We ran r²SCAN on HfTi4Rh5 [P4/mmm] and found that its Hf 5d orbital occupancy per atom is 2.9, its occupied Hf 5d band center relative to the Fermi level is -2.69 eV, its Ti 3d orbital occupancy per atom is 2.7, its occupied Ti 3d band center relative to the Fermi level is -2.95 eV, its Rh 4d orbital occupancy per atom is 8.3 and its occupied Rh 4d band center relative to the Fermi level is -3.61 eV.
We ran r²SCAN on YNiAl6 [P4/mmm] and found that its unscreened intraband plasma energy is 4.42 eV, its minimum unscreened ħω_p over polarizations is 4.34 eV, its lowest plasmon energy ħω_pl is 15.14 eV, its opaque-surface solar absorptance α_sol is 40 %, its VLT (10 nm film) is 17 % and its hyperbolic bandwidth is 0.00 eV.
We ran r²SCAN+rVV10 on HfPSe [P4/nmm, tetragonal] and found that its free-carrier plasma frequency is 4.82 eV, its root mean square (RMS) electron velocity on the Fermi surface is 8.37 ×10⁵ m/s, its figure of merit ρ0λ is 19.1 ×10⁻¹⁶ Ω m², its smallest principal plasma frequency is 1.48 eV, its maximum plasma energy ħω_p is 5.81 eV and its ρλ product along the best axis is 13.2 ×10⁻¹⁶ Ω m².
We ran PET-OMAD-S (machine-learned potential) on rock-salt YN [Fm-3m] (-1.5% uniaxial strain along [001]) and found that its lowest Γ-point phonon frequency excluding acoustic modes (imaginary reported as negative) is 217.0 cm^-1.
Experimentally, Cs2Co3S4 (Ibam) has a volume of 24.73 Å³/atom (diffraction). When Cs₂Co₃S₄ [P6₃/mmc, hexagonal] is calculated with r²SCAN, the volume per atom is 24.8 Å3/atom.
When an orthorhombic disilicon dinitride oxide (110)/hexagonal zinc oxide (101̄0) junction is calculated with r²SCAN+rVV10, the ideal work of separation (W_sep) is 2.05 J m-2, the shortest distance across the interface is 1.63 Å and the interfacial dipole is 0.00710 eV.
When defect chalcopyrite CdAl₂Te₄ is calculated with GGA-PBEsol, the harmonic average of the effective mass of holes over crystal directions is 0.285 m0, the arithmetic mean of the Voigt and Reuss shear moduli is 17.06 GPa, the Hill-averaged Young's modulus is 43.04 GPa, the elastic constant C11 is 44.19 GPa and the elastic constant C12 is 18.93 GPa.
When V2WCr3 [Cmmm] is calculated with r²SCAN, the minimum V–Cr interatomic distance is 2.53 Å and the minimum W–Cr interatomic distance is 2.57 Å.
When the (0001) face of Sb₂S [P3̄m1, trigonal] (top layer Sb, then Sb and S) is calculated with r²SCAN+rVV10, the vacuum work function is 4.73 eV.
When LiNbRhIn [F-43m] is calculated with MS0, the volume per atom is 15.5 Å3/atom.
When F on O's site in TiNb3O6 [R-3] (site 18f at 0.08 0.24 0.17) is calculated with r²SCAN with HSE06 band edges (remark: further charges may be stable), the donor level (+/0) above Ev is 1.31 eV and the donor level (+/0) below Ec is 0.05 eV.
When the (112̄0) face of IrPd₅ [P6̄m2, hexagonal] (6.8 Å film) is calculated with vdW-DF3-opt2, the electronic density of states near the Fermi level (within about 0.2 eV) is 1.967 states/eV per atom.
We ran r²SCAN on BaSn₂Bi [Cm, monoclinic] and found that its magnetic moment per atom is 0.00 μ_B/atom.
When BaAgSi₂ [Cmcm, orthorhombic] is calculated with r²SCAN, the Ba-5d N(EF) per eV per Ba atom is 0.38, the Ag-4d N(EF) per eV per Ag atom is 0.070 and the Si-3p N(EF) per eV per Si atom is 0.37.
We ran r²SCAN+U+rVV10 on Rb₄CoBr₆ [Cc, monoclinic] and found that its computed VBM–CBM gap is 2.96 eV.
We ran r²SCAN on Hf₃Pd [P4/mmm, tetragonal] and found that its unscreened intraband plasma energy is 3.96 eV, its minimum unscreened ħω_p over polarizations is 3.80 eV, its lowest plasmon energy ħω_pl is 15.58 eV, its negative of the ratio of the real to the imaginary part of the permittivity at 633 nm is 0.31, its opaque-surface solar absorptance α_sol is 38 % and its VLT (10 nm film) is 21 %.
When RbLiSeO₃·2H₂O [P1, triclinic] is calculated with r²SCAN, the avg. Bader charge (Rb) is 0.89 e, the avg. Bader charge (Li) is 0.90 e, the avg. Bader charge (H) is 0.63 e, the avg. Bader charge (Se) is 2.00 e and the avg. Bader charge (O) is -1.26 e.
When N on the O site in K2NiF4-type strontium orthostannate [I4/mmm, tetragonal] (site 4c at 0 0.5 0) is calculated with r²SCAN with HSE06 band edges (remark: further charges may be stable), the ZPL position for electron capture by a center of charge 0 is 2.42 eV, the lattice reorganization energy λ (e⁻ capture, initial q = 0) is 1.24 eV, the average phonon energy for electron capture in charge state 0 is 49 meV, the HR factor S, lower limit (e⁻ capture, charge state 0) is 25.5, the classical barrier for nonradiative electron capture in the 0 charge state is 0.28 eV and the Eem (radiative e⁻ capture, initial charge 0) is 1.18 eV.
We ran r²SCAN on Cu₄Au [C2/m, monoclinic] and found that its bulk resistivity times mean free path along the axis where the product is largest is 10.3 ×10⁻¹⁶ Ω m².
We ran r²SCAN+U+rVV10 on MnSb2F12 [P-1] and found that its hull distance is 0.0 meV atom⁻¹, its ρ_calc is 4.38 g/cm^3 and its SOC-corrected formation energy is -2.586 eV/atom.
When Ba₄CaMn₂MoO₁₂ [R3m, rhombohedral] is calculated with r²SCAN+U and HSE06, the frequency of the most intense IR-active phonon is 726 cm^-1, the IR intensity of the most intense mode is 2580 km/mol, the total IR intensity is 16640 km/mol and the maximum polar LO phonon wavenumber is 870 cm^-1.
We ran r²SCAN on ZnHfN₂ [P3m1, trigonal] (at 600 K) and found that its a-axis κph within one 100 nm crystallite is 3.8 W m-1 K-1, its b-axis κph within one 100 nm crystallite is 3.8 W m-1 K-1 and its lattice contribution to the thermal conductivity along c within one grain of size 100 nm is 2.0 W m-1 K-1.
We ran r²SCAN+rVV10 on CsCuIrBr₆ [C2, monoclinic] and found that its magnetic moment on the copper atom is 0.48 μ_B and its magnetic moment on the iridium atom is 0.09 μ_B.
When YMnFeB₂ [I4̄m2, tetragonal] is calculated with r²SCAN, the largest sphere-integrated spin magnetisation is 2.01 μ_B.